Compound & Symmetry & System & experimental value & Theory & Remark & Result \\
\hline
Pt$_{3}$Pb/4H-SiC(0001) & - & - & - & r2SCAN with HSE06 band edges & this method failed its lab check & electron barrier height 1.87 eV; hole barrier height 1.27 eV \\
LaVOS2 & C2/m & - & - & DFT-r2SCAN & - & O quadrupolar coupling constant C$_{Q}$ (absolute value) 1.32 MHz; highest-frequency O NQR line 0.377 MHz \\
yttrium heptatantalate & P-6c2, hexagonal & neutral O vacancy defect, 4h (1/3, 2/3, z) site with z = 0.17, under oxygen-rich conditions & - & DFT-r2SCAN & - & formation energy before relaxation 5.57 eV; ΔM$_{net}$ 0.0 μ_B \\
Mn2GaAl & P4/mmm & - & - & DFT-r2SCAN & - & reflectance at a wavelength of 450 nm 45 %; reflectance at a wavelength of 550 nm 46 %; reflectance at a wavelength of 633 nm 50 %; reflectance at a wavelength of 650 nm 51 % \\
GdCo$_{2}$CmO$_{6}$ & Pmc2$_{1}$, orthorhombic & - & - & r2SCAN+U & - & calculated VBM–CBM gap 1.3 eV \\
ZnMgSSe & Cm, monoclinic & Zn-site Cu (next to 1 S and 3 Se), on 1 of 8 sublattice sites & - & PET-OMat-S+D3(BJ) (machine-learned potential) & - & substitution energy 1.5 eV \\
RhCo$_{4}$ & I4/m, tetragonal & - & - & DFT-r2SCAN & - & reflectance at a wavelength of 450 nm 61 %; reflectance at a wavelength of 550 nm 63 %; reflectance at a wavelength of 633 nm 63 %; reflectance at a wavelength of 650 nm 63 % \\
Al$_{2}$GaIrSc$_{3}$Ge$_{2}$ & Amm2, orthorhombic & - & - & DFT-r2SCAN & - & average volume of scandium atoms by Bader partitioning 11.5 Å³; average volume of iridium atoms by Bader partitioning 32.9 Å³; average volume of gallium atoms by Bader partitioning 16.5 Å³; average volume of aluminum atoms by Bader partitioning 8.0 Å³; average volume of germanium atoms by Bader partitioning 28.3 Å³ \\
VO$_{9}$H$_{4}$P$_{2}$ & P4/ncc, tetragonal & - & - & DFT-HSE06 & - & calculated minimum vertical gap between the valence and conduction bands 4.14 eV \\
cesium auride & Fm-3m, cubic & temperature: 600, bands: hse06, carriers: electrons, doping: 19 & - & strained cells' levels (r2SCAN, without spin-orbit coupling) & - & electron DP constant 0.6 eV \\
AgGa3AsPSe2 & P2 & P2 order & - & DFT-PBEsol & - & volume per atom 23 Å³ per atom \\
hexagonal diamond tin & - & -1.5% (0001) biaxial strain & unstrained Sn (beta-Sn, body-centred tetragonal, I41/amd): highest zone-centre phonon 125.1 cm⁻¹ (300 K, Raman scattering) & vdW-DF2 & without LO-TO splitting & maximum zone-center phonon frequency (no LO-TO splitting) 168 cm^-1 \\
Ga$_{2}$Pd$_{4}$Y$_{2}$Ca & C2/m, monoclinic & - & - & DFT-r2SCAN & - & occupation n_4d per Y atom 1.9; occupied Y 4d band center relative to the Fermi level -2.43 eV; occupation n_4d per Pd atom 9.3; occupied Pd 4d band center relative to the Fermi level -3.44 eV; occupation n_4s per Ga atom 1.3; occupied Ga 4s band center relative to the Fermi level -6.72 eV \\
InHgAgS$_{3}$ & Cm, monoclinic & - & - & PET-OMat-S (machine-learned potential) & - & K$_{0}$ 50 GPa \\
Cu2Ga3AsSe2S2 & I-4m2 & bands: hse06, direction: fastest, kelvin: 300, field: 100, length: 50 & - & ensemble Monte Carlo (on r2SCAN's valleys corrected by HSE06) & - & electron peak velocity v$_{peak}$ 1.76 10⁷ cm/s; field required for 90% of maximum electron velocity 10 kV/cm; field E$_{peak}$ of maximum electron drift velocity 14 kV/cm; percentage fall in electron velocity from its maximum on doubling the field 26 %; electron drift velocity at 100 kV/cm 0.85 10⁷ cm/s; average electron energy at 100 kV/cm 0.658 eV \\
InGeSe & R-3m, rhombohedral & - & - & the study of doping limits (r2SCAN+rVV10, against HSE06's band edges) & - & upper limit of the Fermi level under n-type doping, measured down from the CBM -0.65 eV; E$_{pin}$(p-type) − E$_{VBM}$ -0.57 eV \\
SrBa$_{2}$Na$_{3}$As$_{2}$P & Amm2, orthorhombic & - & - & r2SCAN+rVV10 & - & average volume of sodium atoms by Bader partitioning 10.4 Å³; average volume of barium atoms by Bader partitioning 30.2 Å³; average volume of strontium atoms by Bader partitioning 22.2 Å³; average volume of arsenic atoms by Bader partitioning 45.9 Å³; average volume of phosphorus atoms by Bader partitioning 48.6 Å³ \\
AgCd2PuO6 & R3 & - & - & r2SCAN shifted to the HSE06 gap & - & calculated onset–gap separation (E$_{onset}$ − E$_{gap}$) 0.26 eV; direct-transition absorption onset at α = 10 × 10⁴ cm⁻¹ 2.05 eV; α$_{dir}$(589 nm) 19 per μm; η$_{max}$ of an ideal 0.5 μm thick solar cell (direct transitions only) 20.3 % \\
PtAl2 & - & (311) film, about 7 Å thick, with In for the outermost Al & - & DFT-HSE06 & - & density of states N(E) averaged over approximately E$_{F}$ ± 0.2 eV 0.434 states/eV per atom \\
Tl$_{2}$IF$_{5}$ & P-1, triclinic & - & - & DFT-HSE06 & - & calculated minimum vertical gap between the valence and conduction bands 3.65 eV; calculated fundamental gap including spin–orbit effects 3.26 eV; calculated E$_{g}$^dir (with SOC) 3.56 eV \\
zinkosite (zinc sulphate) & - & - & formation enthalpy -981.4 kJ/mol, or -1.695 eV/atom (rhombic, 298 K) & DFT-r2SCAN & - & enthalpy of formation -1.6 eV/atom \\
Sc$_{2}$CaS$_{4}$ & Pnma, orthorhombic & S-site F, Wyck. 4c, x/a = 0.47, y/b = 0.25, z/c = 0.28 & - & DFT-HSE06 & - & E(+/0) - E$_{VBM}$ 2.24 eV; E$_{CBM}$ - E(+/0) 0.03 eV \\
ZrNi$_{2}$Si$_{2}$/SiGe(110) & - & - & - & DFT-r2SCAN & - & interfacial energy per unit area (γ$_{int}$) 1.35 J/m² \\
half-Heusler NiYSb & - & Sb-site Se, at the defect's most favorable μ limit & - & r2SCAN with HSE06 band edges & - & formation energy E$_{f}$ of the defect with charge +1 for a Fermi level at the top of the valence band 1.14 eV; formation energy E$_{f}$ of the defect with charge 0 for a Fermi level at the top of the valence band 1.56 eV \\
Na5PuO5 & C2/m & - & - & r2SCAN shifted to the HSE06 gap & - & n (E ∥ b, λ = 589 nm) 1.76; refractive index along the a axis at 589 nm 1.82; index of refraction at 589 nm for light polarized perpendicular to the ab-plane 1.84 \\
CoSc2TiO6 & R3 & at 300 K & - & r2SCAN+U & - & median mean free path Λ of thermal energy carriers 50 nm; median heat-carrier speed 4.0 km s⁻¹; median phonon lifetime (heat-carrying modes) 10 ps \\
NiPb$_{2}$TeO$_{6}$ & Fm-3m, cubic & - & - & r2SCAN+U shifted to the HSE06 gap & - & RI (long-wavelength limit) 2.29; electronic part of the relative permittivity (ε$_{el}$) 5.24; index of refraction n for 589 nm light 2.36; Abbe's number 25; direct-transition absorption onset at α = 1 × 10⁴ cm⁻¹ 4.29 eV; calculated onset–gap separation (E$_{onset}$ − E$_{gap}$) 0.80 eV \\
Sn$_{6}$Cu$_{3}$AuCo$_{2}$ & P312, trigonal & (11-20)-oriented surface, 3.5 Å slab & - & DFT-HSE06 & - & density of states N(E) averaged over approximately E$_{F}$ ± 0.2 eV 0.395 states/eV per atom \\
V$_{2}$AgO$_{6}$ & P-1, triclinic & - & - & DFT-r2SCAN & - & shortest V–O bond length 1.66 Å; shortest Ag–O bond length 2.10 Å \\
CuPdCaGe$_{2}$ & I-4m2, tetragonal & - & - & DFT-r2SCAN & - & DOS at E$_{F}$ 0.43 per eV per atom \\
C10H8I2N2Pd & C2/c & - & - & r2SCAN+rVV10 & - & nitrogen electric field gradient (V$_{zz}$) -4.34 ×10²¹ V/m²; N quadrupolar asymmetry parameter η$_{Q}$ 0.07; N quadrupolar coupling constant C$_{Q}$ (absolute value) 2.14 MHz; highest-frequency N NQR line 1.64 MHz; iodine electric field gradient (V$_{zz}$) 63.5 ×10²¹ V/m²; I quadrupolar asymmetry parameter η$_{Q}$ 0.11 \\
RhYH$_{3}$ & Cmcm, orthorhombic & - & - & DFT-r2SCAN & - & color coordinate L* 76; a* (CIELAB colour) 2; CIE 1976 b* coordinate 18; C* value in CIELAB color space 19 \\